Simulation summary

zircon erbium vanadate by BEEF-vdW -> isotropic shear modulus 52.0 GPa, isotropic Young's modulus 137 GPa, isotropic Poisson's ratio 0.322, elastic constant C11 231 GPa, elastic constant C12 44.6 GPa, elastic constant C13 83.1 GPa; vs lab value: C11 256.6 GPa (Brillouin scattering), C12 53 GPa (Brillouin scattering), C13 79 GPa (Brillouin scattering)
CsCl-type CsI (space group Pm-3m) by vdW-DF3-opt2 -> isotropic shear modulus 9.05 GPa, isotropic Young's modulus 22.4 GPa, isotropic Poisson's ratio 0.238, elastic constant C11 26.5 GPa, elastic constant C12 8.1 GPa, elastic constant C13 8.1 GPa; vs lab value: shear modulus 7.3 GPa (CsCl type), Young's modulus 18 GPa (cubic, 293 K, polycrystal average from single-crystal data), Poisson's ratio 0.268 (CsCl structure, polycrystal, 298 K, Voigt-Reuss-Hill average of single-crystal constants, from single-crystal elastic constants), C11 24.6 GPa (B2, single crystal, 298 K), C12 6.7 GPa (CsCl type, single crystal, 298 K)
fluorite-type SrCl2 (space group Fm-3m) by DFT (LDA) -> isotropic shear modulus 16.8 GPa, isotropic Young's modulus 44.8 GPa, isotropic Poisson's ratio 0.331, elastic constant C11 81.9 GPa, elastic constant C12 25.2 GPa, elastic constant C13 25.2 GPa; vs lab value: shear modulus 14.34 GPa (fluorite, 300 K, Hill average of single-crystal constants, pulse ultrasonic elastic constants), Poisson's ratio 0.292, C11 70.2 GPa, C12 17.3 GPa (195 K, ultrasonic pulse echo)
gadolinium orthoferrite (GdFeO₃) by r²SCAN+U -> isotropic shear modulus 87.8 GPa, isotropic Young's modulus 228 GPa, isotropic Poisson's ratio 0.301, elastic constant C11 296 GPa, elastic constant C12 141 GPa, elastic constant C13 145 GPa
YAl2 (space group Fd-3m) by vdW-DF-cx -> isotropic shear modulus 64.3 GPa, isotropic Young's modulus 154 GPa, isotropic Poisson's ratio 0.194, elastic constant C11 181 GPa, elastic constant C12 35.0 GPa, elastic constant C13 35.0 GPa; vs lab value: C11 171 GPa
half-Heusler zirconium nickel stannide (space group F-43m) by BEEF-vdW -> isotropic shear modulus 70.3 GPa, isotropic Young's modulus 176 GPa, isotropic Poisson's ratio 0.249, elastic constant C11 222 GPa, elastic constant C12 63.8 GPa, elastic constant C13 63.8 GPa; vs lab value: shear modulus 85 GPa (half-Heusler, isotropic polycrystal, printed as c44, RUS), Young's modulus 241.1 GPa (half-Heusler, polycrystal, nanoindentation), Poisson's ratio 0.249 (half-Heusler, polycrystal, hot-pressed)
2H-stannic sulfide by r²SCANh -> isotropic shear modulus 17.3 GPa, isotropic Young's modulus 42.3 GPa, isotropic Poisson's ratio 0.221, elastic constant C11 128 GPa, elastic constant C12 33.2 GPa, elastic constant C13 4.4 GPa
Nb₂CAs MAX phase by MS2 -> isotropic shear modulus 130 GPa, isotropic Young's modulus 326 GPa, isotropic Poisson's ratio 0.252, elastic constant C11 350 GPa, elastic constant C12 116 GPa, elastic constant C13 170 GPa
gadolinium gallium garnet (GGG) by DFT-r2SCAN -> isotropic shear modulus 86.5 GPa, isotropic Young's modulus 223 GPa, isotropic Poisson's ratio 0.286, elastic constant C11 284 GPa, elastic constant C12 118 GPa, elastic constant C13 118 GPa; vs lab value: shear modulus 88.41 GPa (garnet, single crystal, 293 K, Hill average of single-crystal constants, adiabatic, ultrasonic pulse), Young's modulus 225 GPa (single crystal, undoped), Poisson's ratio 0.28 (garnet, single crystal, average from measured elastic constants, Brillouin scattering), C11 285.9 GPa (garnet, single crystal, 293 K), C12 114.9 GPa (garnet, single crystal, 293 K, sample labelled [110])
CsCl-type TiCo by r²SCAN0 -> isotropic shear modulus 115 GPa, isotropic Young's modulus 276 GPa, isotropic Poisson's ratio 0.198, elastic constant C11 290 GPa, elastic constant C12 83.3 GPa, elastic constant C13 83.3 GPa; vs lab value: shear modulus 54 GPa, Young's modulus 143 GPa, C11 203 GPa (rectangular parallelepiped resonance), C12 129 GPa (rectangular parallelepiped resonance)
inverse spinel diiron nickel tetraoxide (space group Imma) by BLYP -> isotropic shear modulus 62.3 GPa, isotropic Young's modulus 166 GPa, isotropic Poisson's ratio 0.329; vs lab value: NiFe2O4 (Fd-3m): shear modulus 73.4 GPa (polycrystal, 298 K), Young's modulus 180 GPa, Poisson's ratio 0.327 (polycrystal, 298 K)
zinc-blende cadmium(II) selenide (space group F-43m) by DFT-PBE -> isotropic shear modulus 15.1 GPa, isotropic Young's modulus 40.7 GPa, isotropic Poisson's ratio 0.349, elastic constant C11 56.4 GPa, elastic constant C12 38.9 GPa, elastic constant C13 38.9 GPa; vs lab value: CdSe (F-43m): Young's modulus 53 GPa (film, on GaSb (211)B substrate, nanoindentation); CdSe (P63mc): shear modulus 15.3 GPa, Poisson's ratio 0.37